First-principles data

- BaHg2O2Cl2 (space group P4/mbm): DFT-HSE06 computed electronic band gap 3.0 eV
- Y1.5In4.5WO12 (space group R-3), random alloy: DFT-HSE06 computed electronic band gap 4.0 eV
- Y2Mo4O15 (space group P21/c), structure from r2SCAN relaxation: G0W0 from r2SCAN, plus r2SCAN's shift by spin-orbit coupling computed electronic band gap 5.8 eV; vs experiment: optical gap = 3.5 eV (roughly, from a Tauc plot for an indirect gap, at an unstated temperature, by diffuse reflectance, on a powder)
- Tl6Ti2O6Se (space group C2/m): G0W0 with spin-orbit coupling computed electronic band gap 2.0 eV
- SrCo(CO3)2 (space group P-1): DFT-HSE06 computed electronic band gap 4.8 eV
- Rb2PbUS4 (space group P2/m): DFT-HSE06 computed electronic band gap 2.5 eV
- FeIrO4 (space group I41md): DFT-HSE06 computed electronic band gap 0.9 eV
- Mg2NH (space group R-3m): DFT-HSE06 computed electronic band gap 2.1 eV
- Au3VTe4 (space group P-43m), constrained to the Ag3VTe4 lattice: DFT-HSE06 computed electronic band gap 1.1 eV
- TiNbNi (space group Ima2): DFT-r2SCAN computed electronic band gap 0.0 eV
- SrCuAgSi2 (space group I-4m2): DFT-r2SCAN computed electronic band gap 0.0 eV
- Pb4V2O4(Se2O5)(SeO3)4 (space group Fdd2), single point on the HSE06 geometry: an optimally tuned hybrid with spin-orbit coupling computed electronic band gap 4.5 eV
- β-Ge3N4 (space group P63/m): DD-r2SCANH with spin-orbit coupling computed electronic band gap 4.4 eV
- Nb3B2 (space group P4/mbm), +2% uniaxial strain along [110]: DFT-PBEsol computed electronic band gap 0.0 eV; vs experiment: unstrained Nb3B2 (P4/mbm): band gap = 0 eV (metallic, no gap)
- BaIr2Sn2 (space group I4/mmm): optB88-vdW computed electronic band gap 0.0 eV
- RbMgAgTe2 (space group I-4m2), constrained to the CsMgAgTe2 lattice: DFT-HSE06 computed electronic band gap 2.2 eV
- BaSnS2 (space group P21/m): DFT-HSE06 computed electronic band gap 1.3 eV; vs experiment: BaSnS2 (monoclinic, P21/c): band gap = 2.4 eV
- orthorhombic Dy2TiO5: DFT-HSE06 (remark: 4f levels left out) computed electronic band gap 5.2 eV
- 2H-SiC: SCAN computed electronic band gap 2.7 eV; vs experiment: band gap = 3.2 eV (2H)
- GdPtP (space group P-6m2): DFT-r2SCAN computed electronic band gap 0.0 eV
- PbZn3SSe3 (space group P3m1): DFT-r2SCAN computed electronic band gap 0.8 eV
- K4Al3Si3O12Cl sodalite: DFT-HSE06 computed electronic band gap 6.3 eV
- BaNiCu2 (space group R3m), (11-20) surface, 10.4 Å film: DFT-r2SCAN computed electronic band gap 0.0 eV
- SrInP (space group Pnma): DFT-HSE06 computed electronic band gap 0.0 eV
- TiRu6Rh (space group Fm-3m): DFT-HSE06 computed electronic band gap 0.0 eV
- RbTaOBr2Cl2 (space group C2): DFT-HSE06 computed electronic band gap 3.4 eV
- Y2TaN3O (space group Immm): HISS computed electronic band gap 1.8 eV
- BaGaAs (space group C2/m): DFT-HSE06 computed electronic band gap 0.0 eV
- PdV2Te6 (space group C2/m): DFT-HSE06 computed electronic band gap 0.0 eV
- K3Au3Bi2 (space group R-3m): r2SCAN+rVV10 computed electronic band gap 0.9 eV
- Sn3PtS8 (space group P2/m), freestanding sheet, 2-layer-thick film: DFT (LDA) computed electronic band gap 1.6 eV
- Sc4Cu2AgGa (space group R-3m): DFT-r2SCAN computed electronic band gap 0.0 eV